Calculated properties

| Compound | Symmetry | System | Functional | Remark | Average Grüneisen parameter at 300 K | measured |
|---|---|---|---|---|---|---|
| rock-salt PbSe | #225 | P = 6 GPa | PBE | doubtful | 1.601 | PbSe (Fm-3m) at ambient pressure: Grüneisen parameter = 2 (powder, 298 K, thermodynamic) |